bcc Fe (space group Im-3m), magnetic configuration: parallel
functional: DFT-PBEsol
lattice constant a: 2.785 Å
density: 8.590 g/cm³
mean distance to the nearest neighbour: 2.412 Å
measured: Fe (Fe I, Im-3m): density 7.84 g/cm³; Fe (α, cI2, Im-3m): a = 2.866 Å (298 K)

CaSiN2 (space group Pbca)
functional: DFT (r2SCAN)
lattice constant a: 5.116 Å
lattice constant b: 10.188 Å
lattice constant c: 14.787 Å
measured: a = 5.123, b = 10.207, c = 14.823 Å (150 K, X-ray diffraction, on the paper's own axes)

Co9B2Ge4 (space group I-42m), +3% [001] uniaxial strain
functional: DFT (r2SCAN)
lattice constant a: 8.599 Å
lattice constant c: 4.394 Å
density: 8.611 g/cm³
mean distance to the nearest neighbour: 2.171 Å
shortest distance from B to its first shell of neighbours: 2.114 Å
longest distance from B to its first shell of neighbours: 2.197 Å

RuW2HfO8 (space group Cmm2)
functional: DFT (r2SCAN)
lattice constant a: 6.870 Å
lattice constant b: 6.892 Å
lattice constant c: 5.785 Å

GaInB4As6 (space group Cm)
functional: hybrid DFT (HSE06)
lattice constant a: 6.324 Å
lattice constant b: 10.85 Å
lattice constant c: 6.322 Å
density: 5.556 g/cm³
mean distance to the nearest neighbour: 2.150 Å
β of the conventional cell: 111.1 °

ZnHgCd2S4 (space group P3m1)
functional: DFT (r2SCAN)
lattice constant a: 4.065 Å
lattice constant c: 13.43 Å
density: 5.350 g/cm³
mean distance to the nearest neighbour: 2.466 Å

GaKSbH (space group R3m)
functional: DFT (r2SCAN)
lattice constant a: 4.320 Å
lattice constant c: 19.04 Å
density: 3.749 g/cm³
mean distance to the nearest neighbour: 2.167 Å
mean distance from Ga to its nearest neighbour: 1.634 Å

CeS (space group Fm-3m)
functional: MS2
lattice constant a: 5.769 Å
measured: a = 5.78 Å (NaCl type)

Ga2BPAs2 (space group Imm2), +2% biaxial strain in the (001) plane
functional: hybrid DFT (HSE06)
lattice constant a: 3.761 Å
lattice constant b: 11.47 Å
lattice constant c: 5.290 Å
density: 4.819 g/cm³
mean distance to the nearest neighbour: 2.199 Å
shortest distance from B to its first shell of neighbours: 2.095 Å

CdPb3Se4 (space group I4/mmm), at 4 gigapascals
functional: DFT (r2SCAN)
lattice constant a: 5.967 Å
lattice constant c: 11.78 Å
density: 8.315 g/cm³
mean distance to the nearest neighbour: 2.880 Å
shortest distance from Pb to its first shell of neighbours: 2.944 Å
longest distance from Pb to its first shell of neighbours: 3.129 Å

Ta2ScLaO8 (space group C2)
functional: DFT (r2SCAN)
lattice constant a: 6.971 Å
lattice constant b: 11.01 Å
lattice constant c: 5.035 Å
density: 7.507 g/cm³
mean distance to the nearest neighbour: 1.967 Å
β of the conventional cell: 129.5 °

Mg2Pb2S3Se (space group Pm), Sb substituting for S (site 3 of 3), 1 in 12
functional: DFT (r2SCAN)
lattice constant a: 6.941 Å
lattice constant b: 3.998 Å
lattice constant c: 7.082 Å
mean distance from the doped site to its 3 nearest neighbours: 2.835 Å
change in volume per atom: 1.917 %